Computed values

We ran GFN1-xTB (tight binding) on B2 N1 P1 (No. 156) and found that its elastic constant C13 is 80.11 GPa, its elastic constant C33 is 621.4 GPa, its elastic constant C44 is 149.1 GPa, its Poisson's ratio (Hill average) is 0.184, its Vickers hardness (empirical estimate) is 26.32 GPa and its longitudinal speed of sound in a polycrystal is 12.08 km/s.

When Ru2MoNi (P-6m2) is calculated with PBEsol, the elastic constant C13 is 192.5 GPa, the elastic constant C33 is 495.0 GPa, the elastic constant C44 is 112.8 GPa, the Poisson's ratio (Hill average) is 0.316, the longitudinal speed of sound in a polycrystal is 6.311 km/s and the transverse speed of sound in a polycrystal is 3.274 km/s.

Experiment gives SnO2 (P42/mnm) at ambient pressure a C13 of 156 GPa (single crystal, ultrasonic pulse superposition), a C33 of 449.6 GPa (single crystal), a C44 of 103 GPa (single crystal, ultrasonic pulse superposition) and a Poisson's ratio of 0.29 (298 K). We ran PBEsol on rutile SnO2 (pressurized to 3 GPa) and found that its elastic constant C13 is 156.1 GPa, its elastic constant C33 is 420.6 GPa, its elastic constant C44 is 91.18 GPa and its Poisson's ratio (Hill average) is 0.315.

When ordered Ga0.5Al0.5N (No. 156) is calculated with PBEsol, the elastic constant C13 is 97.95 GPa, the elastic constant C33 is 380.8 GPa, the elastic constant C44 is 97.24 GPa, the Poisson's ratio (Hill average) is 0.259, the Vickers hardness (empirical estimate) is 16.98 GPa and the longitudinal speed of sound in a polycrystal is 8.539 km/s.